{"formula": "monoclinic Rb2GaNpBr6", "sg": "P2_1/c", "xc": "r2SCAN+U", "minimum neptunium–bromine bond distance d_min [Å]": 2.90, "minimum gallium–bromine bond distance d_min [Å]": 3.07, "minimum rubidium–bromine bond distance d_min [Å]": 3.45}
{"formula": "tetragonal Au2PtIn", "sg": "P4/mmm", "xc": "r²SCAN", "reflectivity for light of wavelength 450 nm [%]": 48, "reflectivity for light of wavelength 550 nm [%]": 51, "reflectivity for light of wavelength 633 nm [%]": 50, "reflectivity for light of wavelength 650 nm [%]": 50}
{"formula": "NbPt2Se3", "sg": "P21/m", "xc": "r2SCAN+rVV10", "Re εr at 633 nm wavelength": 11, "imaginary dielectric function ε2(633 nm)": 12}
{"formula": "trigonal HfTi2Se6", "sg": "P-31m", "case": "isolated sheet, number of layers: 2", "xc": "r2SCAN+rVV10", "cleavage energy Ecl [J m-2]": 0.35}
{"formula": "rhombohedral Au3Bi", "sg": "R-3m", "xc": "HSE", "bandgap calculated with spin–orbit coupling (SOC) [eV]": 0.00}
{"formula": "P6_3/mmc V2GaC(0001) contact on R-3m RbLuSe2(10-14)", "xc": "r2SCAN+rVV10 with HSE06 band edges", "remark": "this method failed a lab check: a barrier's change between two metals on one substrate", "Schottky barrier height for electrons [eV]": 0.16, "Schottky barrier height for holes [eV]": 2.50}
{"formula": "tetragonal Mg3Hg3Zn2O8", "sg": "P4mm", "xc": "GGA-PBEsol", "cell volume per atom [Å³ per atom]": 11.7}
{"formula": "hexagonal close-packed aluminum", "xc": "SCAN+rVV10", "cell volume per atom [Å³ per atom]": 16.3, "measured": "Al (Fm-3m): volume = 16.41 Å³/atom (diffraction)"}
{"formula": "monoclinic Na2CaZrSi2O7F2", "sg": "P2_1/c", "case": "sodium vacancy, at (0.11, 0.07, 0.12), Wyckoff 4e, for the growth condition that minimizes the defect's E_f", "xc": "r2SCAN with HSE06 band edges", "remark": "further charges may be stable", "E_f(q = 0, EF = E_VBM) [eV]": 2.13, "E_f(q = -1, EF = E_VBM) [eV]": 4.14}
{"formula": "amorphous Al73Hf20Y7 oxide", "xc": "r2SCAN+rVV10", "remark": "a learned potential made the glass", "density [g/cm^3]": 4.87}
{"formula": "rhombohedral Ca2AsPS6", "sg": "R3", "xc": "SCAN", "remark": "doubtful: it includes the strain energy of another functional's geometry", "enthalpy of formation [eV/atom]": -1.10}
{"formula": "orthorhombic NiPd5Au6", "sg": "Immm", "xc": "r²SCAN", "average Bader charge of Ni [e]": 0.49, "average Bader charge of Pd [e]": 0.04, "average Bader charge of Au [e]": -0.11}
{"formula": "tetragonal Sc5Bi4Te", "sg": "I4/m", "xc": "r2SCAN+rVV10", "single-crystal elastic constant C11 [GPa]": 141, "single-crystal elastic constant C12 [GPa]": 36.6, "single-crystal elastic constant C13 [GPa]": 22.7, "single-crystal elastic constant C33 [GPa]": 156, "single-crystal elastic constant C44 [GPa]": 27.4, "single-crystal elastic constant C66 [GPa]": 41.2}
{"formula": "monoclinic MgPdSi2", "sg": "P2_1/m", "xc": "r²SCAN", "Re εr at 633 nm wavelength": 8.2, "imaginary dielectric function ε2(633 nm)": 15}
{"formula": "tetragonal BaPd2SnSb", "sg": "P4/nmm", "xc": "r²SCAN", "interband contribution to ε2 at 0.5 eV": 38, "interband contribution to ε2 at 0.75 eV": 30, "interband contribution to ε2 at 1 eV": 30, "interband contribution to ε2 at 1.25 eV": 29, "interband contribution to ε2 at 1.5 eV": 20, "interband contribution to ε2 at 2 eV": 10}
{"formula": "orthorhombic Ca2ZnO3", "sg": "Cmc2_1", "xc": "r²SCAN", "mean Bader atomic volume of calcium [Å3]": 12.7, "mean Bader atomic volume of zinc [Å3]": 11.3, "mean Bader atomic volume of oxygen [Å3]": 17.1}
{"formula": "bilayer with phosphorene on top of HfNI", "xc": "r2SCAN+rVV10 with HSE06 band edges", "remark": "this method failed a lab check: barrier for holes", "valence band offset (HfNI relative to phosphorene) [eV]": 0.137}
{"formula": "orthorhombic YNiGe3", "sg": "Cmmm", "xc": "r²SCAN", "ω_max [cm⁻¹]": 310, "mean vibrational frequency [cm⁻¹]": 169, "first-moment Debye temperature [K]": 324, "maximum phonon gap width Δω_max [cm⁻¹]": 0, "ZPE [meV per atom]": 31.4, "mass-specific isochoric heat capacity at 298 K [kJ/(kg K)]": 0.320, "measured": "Debye temperature = 236 K (from the heat capacity, on a single crystal)"}
{"formula": "rhombohedral Na2TlBiCl6", "sg": "R3", "xc": "r2SCAN shifted to the HSE06 gap with spin–orbit coupling", "n∞": 1.93, "high-frequency dielectric constant": 3.71, "RI at 589 nm": 2.01, "long-wavelength refractive-index anisotropy": 0.015, "double refraction for 589 nm light": 0.017, "Abbe value": 14}
{"formula": "tetragonal Al2SiSe", "sg": "I-42d", "xc": "r²SCAN", "ω_max [cm⁻¹]": 496, "zone-center wavenumber νLO of the highest longitudinal mode [cm⁻¹]": 496, "mean vibrational frequency [cm⁻¹]": 249, "first-moment Debye temperature [K]": 477, "maximum phonon gap width Δω_max [cm⁻¹]": 12, "ZPE [meV per atom]": 46.2}
{"formula": "Ba4ZrTi3O12", "sg": "I4mm", "case": "Ti 2p3/2 core level", "xc": "HSE", "binding energy relative to the valence band maximum [eV]": 455.54}
{"formula": "orthorhombic MgSb", "sg": "Pbca", "xc": "r2SCAN+rVV10", "mean on-site force constant Φii of Mg [N/m]": 64, "mean on-site force constant Φii of Sb [N/m]": 104}
{"formula": "monoclinic zinc metavanadate", "sg": "C2", "case": "strained +5.4% in shear between [010] and [001]", "xc": "GGA-PBEsol", "low-frequency dielectric constant": 12.5, "measured": "unstrained ZnV2O6 (C2/m): static permittivity = 14.6 (polycrystal, microwave dielectric measurement)"}
{"formula": "orthorhombic BaInSn2", "sg": "Pnma", "xc": "r²SCAN", "cell volume per atom [Å³ per atom]": 33.4}